At the a hybrid's calculation of manganese's light (HSE06 ΔSCF on r2SCAN+U's structure, scaled to measurement) level, MgScAlO₄ (#160) shows a Mn²⁺ emission energy of 1.832 eV.
At the a hybrid's calculation of manganese's light (HSE06 ΔSCF on r2SCAN+U's structure, scaled to measurement) level, CaPtO₃ (#63) shows a Mn²⁺ emission energy of 2.175 eV.
At the a hybrid's calculation of manganese's light (HSE06 ΔSCF on r2SCAN+U's structure, scaled to measurement) level, Mg₇Al₂₂O₄₀ (#8) shows a Mn²⁺ emission energy of 2.334 eV.
According to a hybrid's calculation of manganese's light (HSE06 ΔSCF on r2SCAN+U's structure, scaled to measurement), CdBe₂Se₃ (#43) has a Mn²⁺ emission energy of 2.084 eV.
At the a hybrid's calculation of manganese's light (HSE06 ΔSCF on r2SCAN+U's structure, scaled to measurement) level, MgZn₂S₃ (#36) shows a Mn²⁺ emission energy of 2.21 eV.
According to a hybrid's calculation of manganese's light (HSE06 ΔSCF on r2SCAN+U's structure, scaled to measurement), TlCaCl₃ (#62) has a Mn²⁺ emission energy of 2.167 eV.
At the a hybrid's calculation of manganese's light (HSE06 ΔSCF on r2SCAN+U's structure, scaled to measurement) level, Sr₂CaO₃ (#164) shows a Mn²⁺ emission energy of 2.13 eV.
According to a hybrid's calculation of manganese's light (HSE06 ΔSCF on r2SCAN+U's structure, scaled to measurement), Ag₂Mg₃Cd₂I₁₂ (#10) (ion: Mn2+) has a Mn²⁺ emission energy of 1.86 eV.